Compound & Symmetry & Case & experiment & Theory & V/N [A^3/atom] \\
\hline
pyrite-type palladium diselenide & - & - & PdSe2 (Pbca): volume 21.20 Å³/atom (diffraction) & GGA-PBEsol & 19.4 \\
C$_{18}$H$_{12}$N$_4$ & #2 & P = 1.5 GPa & C18H12N4 (P-1) at ambient pressure: volume 11.19 Å³/atom (295 K, diffraction) & PET-OMAD-S+D3(BJ) (machine-learned potential) & 9.2 \\